We ran DFT-HSE06 on graftonite-type Mn3P2O8 and found that its high-frequency relative permittivity is 2.93, its refraction index is 1.71, its birefringence is 0.022, its optical reflectivity at photon energies below Eg is 0.069 and its electronic polarisability is 14.6 Å³ per formula unit.

In the lab, V2Ca3O8 (R3c) shows a refractive index of 1.89 (single crystal). When V2Ca3O8 [R-3m, No. 166] is calculated with DFT-HSE06, the high-frequency relative permittivity is 3.55, the refraction index is 1.88, the birefringence is 0.018, the optical reflectivity at photon energies below Eg is 0.094 and the electronic polarisability is 18.2 Å³ per formula unit.

When OsNa5O6 [C2/m, No. 12] is calculated with DFT-HSE06, the high-frequency relative permittivity is 3.66, the refraction index is 1.91, the birefringence is 0.112, the optical reflectivity at photon energies below Eg is 0.098 and the electronic polarisability is 15.9 Å³ per formula unit.

We ran DFT-HSE06 on usovite-type Fe2CuCaBa2F14 and found that its high-frequency relative permittivity is 2.40, its refraction index is 1.55, its birefringence is 0.007, its optical reflectivity at photon energies below Eg is 0.046 and its electronic polarisability is 20.8 Å³ per formula unit.

We ran DFT-HSE06 on MoSmO4Cl [C2/m, No. 12] and found that its high-frequency relative permittivity is 3.30, its refraction index is 1.82, its birefringence is 0.109, its optical reflectivity at photon energies below Eg is 0.084 and its electronic polarisability is 13.1 Å³ per formula unit.

We ran DFT-HSE06 on Co2Y5O12 [P1, No. 1] and found that its high-frequency relative permittivity is 5.44, its refraction index is 2.33, its birefringence is 0.515, its optical reflectivity at photon energies below Eg is 0.160 and its electronic polarisability is 33.7 Å³ per formula unit.

When AuAgF4 [Fddd, No. 70] is calculated with DFT-r2SCAN, the high-frequency relative permittivity is 3.47, the ionic dielectric constant ε_ion is 2.78, the refraction index is 1.86, the birefringence is 0.388, the optical reflectivity at photon energies below Eg is 0.091 and the electronic polarisability is 9.72 Å³ per formula unit.

When LiNbO3 (R3c) is measured, the electronic permittivity is 4.5 (single crystal, at 1060 nm, square of refractive index at 1.06 um) and the size of the birefringence is 0.09 (single crystal, at 589 nm). When LiNbO3 (trigonal, R3c) is measured, the refractive index is 2.286 (at 633 nm). We ran DFT-r2SCAN on LiNbO3 [C2/c] and found that its high-frequency relative permittivity is 3.99, its ionic dielectric constant ε_ion is 16.2, its refraction index is 2.00, its birefringence is 0.405, its optical reflectivity at photon energies below Eg is 0.111 and its electronic polarisability is 7.15 Å³ per formula unit.

When ScYLa2Se6 [P2_1/c, No. 14] is calculated with r2SCAN and r2SCAN+rVV10, the high-frequency relative permittivity is 7.71, the ionic dielectric constant ε_ion is 12.5, the refraction index is 2.78, the birefringence is 0.091, the optical reflectivity at photon energies below Eg is 0.221 and the electronic polarisability is 44.2 Å³ per formula unit.

When BiMnGeO5 [C2/c] is calculated with r2SCAN+U and HSE06 (remark: has imaginary modes), the high-frequency relative permittivity is 4.79, the refraction index is 2.19, the birefringence is 0.096, the optical reflectivity at photon energies below Eg is 0.139, the electronic polarisability is 13.4 Å³ per formula unit and the largest ωLO among the polar modes is 827 cm-1.

When Mo3Ca2O8 [P6_3mc, No. 186] is calculated with r2SCAN+U and HSE06, the high-frequency relative permittivity is 4.51, the ionic dielectric constant ε_ion is 9.62, the refraction index is 2.12, the birefringence is 0.515, the optical reflectivity at photon energies below Eg is 0.129 and the electronic polarisability is 23.0 Å³ per formula unit.

When Ba2CoGe2O7 [P-421m] is calculated with DFT-HSE06, the high-frequency relative permittivity is 3.05, the refraction index is 1.75, the birefringence is 0.004, the optical reflectivity at photon energies below Eg is 0.074 and the electronic polarisability is 19.0 Å³ per formula unit.

When C2H8B2F6LiNO [Cmcm, No. 63] is calculated with r2SCAN and r2SCAN+rVV10, the high-frequency relative permittivity is 1.96, the ionic dielectric constant ε_ion is 1.30, the refraction index is 1.40, the birefringence is 0.008, the optical reflectivity at photon energies below Eg is 0.028 and the electronic polarisability is 11.0 Å³ per formula unit.

When MoWCr2Ba4O12 [R-3m, No. 166] is calculated with r2SCAN+U and HSE06 (remark: has imaginary modes), the high-frequency relative permittivity is 5.46, the refraction index is 2.34, the birefringence is 0.001, the optical reflectivity at photon energies below Eg is 0.161, the electronic polarisability is 37.1 Å³ per formula unit and the largest ωLO among the polar modes is 727 cm-1.

When MgLaB5O10 [P2_1/c, No. 14] is calculated with DFT-r2SCAN, the high-frequency relative permittivity is 3.08, the ionic dielectric constant ε_ion is 5.79, the refraction index is 1.75, the birefringence is 0.032, the optical reflectivity at photon energies below Eg is 0.075 and the electronic polarisability is 15.5 Å³ per formula unit.

As measured, ScNdO3 (Pnma) has a refractive index of 2.15 (film, ellipsometry at 400 nm). When perovskite ScNdO3 is calculated with DFT-r2SCAN, the high-frequency relative permittivity is 4.53, the ionic dielectric constant ε_ion is 19.3, the refraction index is 2.13, the birefringence is 0.055, the optical reflectivity at photon energies below Eg is 0.130 and the electronic polarisability is 8.37 Å³ per formula unit.

We ran DFT-HSE06 on ScLuO3 [Pnma, No. 62] and found that its high-frequency relative permittivity is 4.09, its refraction index is 2.02, its birefringence is 0.047, its optical reflectivity at photon energies below Eg is 0.114 and its electronic polarisability is 7.21 Å³ per formula unit.

When TaSr3LiO6 [R-3c, No. 167] is calculated with DFT-HSE06, the high-frequency relative permittivity is 3.52, the refraction index is 1.88, the birefringence is 0.024, the optical reflectivity at photon energies below Eg is 0.093 and the electronic polarisability is 16.9 Å³ per formula unit.

We ran DFT-r2SCAN on InBiTl2S4 [R-3m, No. 166] and found that its high-frequency relative permittivity is 10.57, its minimum optical vibrational frequency is 30 cm-1, its highest phonon frequency at Γ with the non-analytical term correction is 266 cm-1, its maximum principal refractive index n_max is 3.36 and its ⟨Z*⟩(In) is 4.26 e.

When MnMg2N3 [Cmc2_1, No. 36] is calculated with r2SCAN and HSE06, the high-frequency relative permittivity is 6.41, the ionic dielectric constant ε_ion is 6.55, the refraction index is 2.53, the birefringence is 0.189, the optical reflectivity at photon energies below Eg is 0.188 and the electronic polarisability is 10.8 Å³ per formula unit.

When SrBi4Si3O13 [P63] is calculated with DFT-HSE06, the high-frequency relative permittivity is 4.07, the refraction index is 2.02, the birefringence is 0.058, the optical reflectivity at photon energies below Eg is 0.114 and the electronic polarisability is 35.3 Å³ per formula unit.

We ran DFT-HSE06 on PbK2O3 [P6_3/mcm, No. 193] and found that its high-frequency relative permittivity is 3.81, its refraction index is 1.95, its birefringence is 0.223, its optical reflectivity at photon energies below Eg is 0.104 and its electronic polarisability is 11.2 Å³ per formula unit.

When Y2Se3O12 [R-3c, No. 167] is calculated with DFT-HSE06, the high-frequency relative permittivity is 2.36, the refraction index is 1.54, the birefringence is 0.013, the optical reflectivity at photon energies below Eg is 0.045 and the electronic polarisability is 24.5 Å³ per formula unit.

When Ba4OI6 [P6_3mc, No. 186] is calculated with r2SCAN and r2SCAN+rVV10, the high-frequency relative permittivity is 3.85, the ionic dielectric constant ε_ion is 4.52, the refraction index is 1.96, the birefringence is 0.008, the optical reflectivity at photon energies below Eg is 0.105 and the electronic polarisability is 50.2 Å³ per formula unit.

We ran DFT-HSE06 on L-Ta3LiO8 and found that its high-frequency relative permittivity is 4.40, its refraction index is 2.10, its birefringence is 0.063, its optical reflectivity at photon energies below Eg is 0.125 and its electronic polarisability is 17.4 Å³ per formula unit.

Measurements on ScLiSi2O6 (C2/c) find a refractive index of 1.71 (spodumene type, at 589 nm, middle principal value). We ran DFT-r2SCAN on ScLiSi2O6 [C2/c, No. 15] and found that its high-frequency relative permittivity is 2.97, its ionic dielectric constant ε_ion is 5.39, its refraction index is 1.72, its birefringence is 0.014, its optical reflectivity at photon energies below Eg is 0.071 and its electronic polarisability is 10.5 Å³ per formula unit.

We ran r2SCAN+U and HSE06 on TaFe3Sr3Si2O14 [P321, No. 150] and found that its high-frequency relative permittivity is 3.49, its ionic dielectric constant ε_ion is 16.5, its refraction index is 1.87, its birefringence is 0.078, its optical reflectivity at photon energies below Eg is 0.092 and its electronic polarisability is 33.5 Å³ per formula unit.

We ran DFT-HSE06 on SrTi4As6O24 [R-3, No. 148] and found that its high-frequency relative permittivity is 3.45, its refraction index is 1.86, its birefringence is 0.004, its optical reflectivity at photon energies below Eg is 0.090 and its electronic polarisability is 52.8 Å³ per formula unit.

When BaSi4O9 [P-6c2] is calculated with DFT-r2SCAN, the high-frequency relative permittivity is 2.75, the minimum optical phonon frequency at q = 0 is 78 cm-1 and the highest phonon frequency at Γ with the non-analytical term correction is 1176 cm-1.

When C12H16K2N12O16Zn [C2/m, No. 12] is calculated with DFT-HSE06, the high-frequency relative permittivity is 2.58, the refraction index is 1.61, the birefringence is 0.277, the optical reflectivity at photon energies below Eg is 0.054 and the electronic polarisability is 45.8 Å³ per formula unit.

When scheelite-type ReAgO4 is calculated with DFT-r2SCAN, the high-frequency relative permittivity is 4.28, the ionic dielectric constant ε_ion is 3.93, the refraction index is 2.07, the birefringence is 0.003, the optical reflectivity at photon energies below Eg is 0.121 and the electronic polarisability is 10.4 Å³ per formula unit.

We ran DFT-HSE06 on Zn2FeP2O8 [P-1, No. 2] and found that its high-frequency relative permittivity is 2.79, its refraction index is 1.67, its birefringence is 0.011, its optical reflectivity at photon energies below Eg is 0.063 and its electronic polarisability is 14.0 Å³ per formula unit.